According to r²SCAN+U+rVV10, O14 V2 W3 (R-3m) has a density ρ of 5.62 g/cm^3 and an energy relative to the most stable decomposition products of 109 meV atom⁻¹. At the DFT-r2SCAN level, Cu2 Ir1 Mg4 (R-3m) shows an imaginary part of the dielectric constant due to interband transitions at 0.5 eV of 58, an imaginary part of the dielectric constant due to interband transitions at 0.75 eV of 42, an imaginary part of the dielectric constant due to interband transitions at 1 eV of 23, an imaginary part of the dielectric constant due to interband transitions at 1.25 eV of 20, an imaginary part of the dielectric constant due to interband transitions at 1.5 eV of 19 and an imaginary part of the dielectric constant due to interband transitions at 2 eV of 19. According to DFT-r2SCAN, Ni1 Sn4 (Ccce) has an unscreened plasma frequency of 5.03 eV, a √⟨v_F²⟩ of 6.97 ×10⁵ m/s, a ρ$_0$ × λ of 14.9 ×10⁻¹⁶ Ω m², a smallest principal plasma frequency of 4.94 eV, a largest principal value of ω$_p$ of 5.10 eV and a ρλ product along the best axis of 14.7 ×10⁻¹⁶ Ω m². At the DFT-r2SCAN level, La5AuIn2 (Pbam) shows a maximum ρλ over the transport axes of 38.3 ×10⁻¹⁶ Ω m². At the r²SCAN+U level, As2 Mn1 O8 Sr1 (C2/m) shows a ⟨μ$_{spin}$(Mn)⟩ including induced moments of 3 μ_B. At the r²SCAN and r²SCAN+rVV10 level, Ba2 Hf3 S8 (C2/m) shows a static ε$_r$ of 17.4. At the r²SCAN+U level, Au1 Co1 O2 (Pna2$_1$) shows a largest atom-resolved magnetic moment of 2.75 μ_B, a μ_0M_s of 0.00 T and an energetic preference for ferromagnetism over the lowest-lying alternative ordering of -162 meV per magnetic atom. According to r²SCAN+SOC, H5 La1 Na1 Rh1 (P4/nmm) has a valence-band spin splitting Δ$_v$ of 0.00 meV, a linear spin-splitting coefficient for holes of 0.00 eV Å, a magnitude of the conduction-band spin splitting of 0.00 meV and a CB spin-splitting coefficient α of 0.00 eV Å. At the DFT-r2SCAN level, the v$_{\mathrm{Te}}$–In$_{\mathrm{Cd}}$ center in zinc-blende CdTe shows an association energy (In$_{\mathrm{Cd}}^{•}$ + v$_{\mathrm{Te}}^{••}$ → (In$_{\mathrm{Cd}}$–v$_{\mathrm{Te}}$)$^{•••}$, positive if bound) of -0.89 eV and an association energy (In$_{\mathrm{Cd}}^{•}$ + v$_{\mathrm{Te}}^{×}$ → (In$_{\mathrm{Cd}}$–v$_{\mathrm{Te}}$)$^{•}$, positive if bound) of 0.53 eV. According to DFT-r2SCAN, Ag2 O4 Pt1 (C2/m) has a modulus of elasticity in shear of 27.5 GPa, a Young modulus of 74.3 GPa, a transverse contraction ratio of 0.35, a density ρ of 8.74 g/cm^3, a hydrostatic bulk modulus of 67.6 GPa and an elastic anisotropy (universal index) of 4.9. At the r²SCAN+rVV10 level, F6 H6 O2 U1 (C2/m) shows an electron effective mass m$_n$* (density of states) of 26 m_0, an effective DOS N$_c$ (T = 300 K) of 3.4e+21 cm⁻³, an energy distance to the next-lowest conduction band with the same spin orientation of 0.02 eV, an absolute energy difference between the majority- and minority-spin conduction band edges of 0.60 eV, a m*$_{DOS}$,h of 28 m_0 and a 300 K effective density of valence-band states N$_V$ of 3.6e+21 cm⁻³. At the DFT-r2SCAN level, La1 Zn1 (Pnma) shows an unscreened Drude plasma energy of 2.66 eV, a lowest bare plasma energy over all polarisations of 2.42 eV, a lowest-energy plasmon of 11.80 eV, a LSPR quality factor −ε′/ε″ (λ = 633 nm) of 0.48, a solar-weighted absorptance of an optically thick sample of 35 % and a T$_{vis}$ of a 10 nm film of 23 %. According to DFT (LDA), hexagonal ZrO (P-62m) has a mean atomic volume of 12.4 Å³ per atom. In the lab, ZrO (Fm-3m) shows a volume of 12.33 Å³/atom (diffraction). According to DFT-r2SCAN, the (121) facet of ordered Mg$_{0.5}$Zn$_{1.5}$Ga (Immm) (Zn-terminated, with Zn and 2 Ga beneath) has a surface energy σ of 0.66 J m-2. According to DFT-r2SCAN, Ba6 Li2 O40 P12 Pb3 (P-1) has an electron effective mass m$_n$* (density of states) of 1.9 m_0, an effective DOS N$_c$ (T = 300 K) of 6.3e+19 cm⁻³, an energy separation between the two lowest conduction bands of 0.56 eV, an effective mass (holes) of 8.3 m_0, a m*$_{DOS}$,h of 7.2 m_0 and a 300 K effective density of valence-band states N$_V$ of 4.8e+20 cm⁻³. According to r²SCAN+U, CaYNiF7 (P63mc) (remark: the magnetic order is undecided) has a largest atom-resolved magnetic moment of 1.75 μ_B, a μ_0M_s of 0.14 T and an energetic preference for ferromagnetism over the lowest-lying alternative ordering of 0.0 meV per magnetic atom.